Computed values

crystal & symmetry & system & functional & remark & result & measured \\
\hline
LiFe2IO6 & R3, #146 & - & DFT-PBEsol & - & lowest zone-center optical phonon frequency (negative if imaginary) 125.7 cm-1 & - \\
monoclinic CuF2 & P21/c & - & DFT-r2SCAN & - & root-mean-square displacement of Cu along one axis at 298 K 0.097 Å; root-mean-square displacement of F along one axis at 298 K 0.120 Å & - \\
HfIr & P21/m, #11 & - & DFT-r2SCAN & - & formation energy -1.0 eV atom⁻¹ & HfIr (phase not stated): formation enthalpy = -196.1 kJ/mol (crystal structure not reported) \\
Ho3Ir3Ga8 & Immm, #71 & - & DFT-r2SCAN & - & density of states at the Fermi level 0.43 per eV per atom & - \\
RhIrSb2S2 & P21, #4 & - & DFT-r2SCAN & - & modulus of rigidity 89 GPa; Young's modulus 220 GPa & - \\
Ag2InGaGeO6 & C2, #5 & - & vdW-DF3-opt1 & - & volume per atom 14 A^3/atom & - \\
purple plague (AuAl2) & - & (111) in-plane biaxial strain of -2% & DFT-PBEsol & - & density of electronic states g(E) within roughly 0.2 eV on either side of the Fermi level 0.296 states/eV per atom; average v_F 10.68 10⁵ m/s; elastic strain energy 7.927 meV per atom; mean in-plane stress σ_∥ (positive = tensile) -3.702 GPa & - \\
Cu2SiSeS2 & Imm2, #44 & H_i, growth conditions giving the lowest defect formation energy & r2SCAN with HSE06 band edges & - & defect formation enthalpy with the Fermi energy at midgap 1.75 eV & - \\
hexagonal HgO & - & - & PBEsol0 & - & calculated lowest direct bandgap 3.055 eV & - \\
(100)-oriented ordered ZnS0.8Se0.2 surface & I-4m2, #119 & d_slab = 3.8 Å & DFT-PBEsol & - & surface ionisation energy 5.9 eV & - \\
ordered Ba0.5Sr0.5CrO4 & R-3, #148 & CB electrons & r2SCAN + SOC & The electrons are so heavy that they may hop rather than move in bands, which the calculation assumes & (PF/τ)_max (300 K) 12 ×10¹⁰ W/(m K² s); (PF/τ)_max (600 K) 11 ×10¹⁰ W/(m K² s); (PF/τ)_max (900 K) 8.9 ×10¹⁰ W/(m K² s) & - \\
Cs3Y2I9 & P63/mmc, #194 & - & PBEsol, at the ground state's structure & - & predicted Ce³⁺ 5d level position below the host CBM 0.64 eV & - \\
interface of GaN with AlGaN (Al content 31.25%), (0001) orientation, at the in-plane lattice constant of Al0.3125Ga0.6875N & - & - & HSE06 + SOC & this method failed a lab check: barrier for holes & VBM of the first layer relative to the second layer 0.266 eV & - \\
ordered Si0.5Sn0.5 & Cm, #8 & pressure: 3 GPa & DFT-PBEsol & - & volume per atom 25 A^3/atom & - \\
YIr3Al2 & P6/mmm, #191 & - & DFT-r2SCAN & - & hyperbolic bandwidth 0.00 eV; interband ε_2 averaged over 800–2500 nm 37 & - \\
Au3AsTe4 & I-42m, #121 & (001) in-plane biaxial strain of +0.75% & DFT-HSE06 & - & density of electronic states g(E) within roughly 0.2 eV on either side of the Fermi level 0.225 states/eV per atom; elastic strain energy 0.422 meV per atom; mean in-plane stress σ_∥ (positive = tensile) 0.326 GPa & - \\
Sn3As2S6 & P-3, #147 & - & r2SCAN+rVV10 shifted to the HSE06 gap & - & n_⊥c (λ = 589 nm) 3.85; real part of the refractive index for E ∥ c at 589 nm 3.65 & - \\
Ba3CrO5 & I4/mcm, #140 & - & derived from the RPA on the spins' coupling (on r2SCAN+U's orbitals) & too small to rank the orders & ΔE_RPA = E(FM) − E(lowest antiparallel order) 1 meV per magnetic atom & - \\
SrMg2IrGa & P4/mmm, #123 & - & DFT-r2SCAN & - & on-site magnetic moment m_Sr 0.06 μB; on-site magnetic moment m_Ir 0.04 μB & - \\
alpha-YSF & P4/nmm & (001) surface, ending in S over Y & DFT-r2SCAN & - & mean in-plane tensile surface stress 3.3 N/m & - \\
NaNiFeF6 & P-31c & - & r2SCAN+U & - & effective hole mass parallel to the ab plane 48 m_0 & - \\
Zr3FePd12 & P4/mmm, #123 & - & DFT-r2SCAN & - & zirconium 4d occupation number per atom 2.8; E_F-referenced center of mass of the occupied Zr 4d partial DOS -3.39 eV; iron 3d occupation number per atom 6.3; E_F-referenced center of mass of the occupied Fe 3d partial DOS -4.32 eV; palladium 4d occupation number per atom 9.3; E_F-referenced center of mass of the occupied Pd 4d partial DOS -3.32 eV & - \\
Tl7ReP8O16F16 & C2/m & pH: 7 & a Pourbaix diagram (r2SCAN+rVV10, with tabulated energies of ions and oxides) & - & aqueous decomposition free energy ΔG_pbx at 1.23 V and pH 7 0.70 eV atom⁻¹; dissolved plus gaseous atom fraction on an O- and H-free basis (pH = 7, E = 1.23 V) 78 %; volume of O-bearing solid corrosion products normalized to the volume of material consumed (pH 7, 1.23 V) 0.3 & - \\
hexagonal close-packed Os(0001) on top of cubic CsHgF3(100) & - & - & r2SCAN+rVV10 & - & shortest nearest-neighbour distance across the interface 2.00 Å; interfacial dipole 0.930 eV & - \\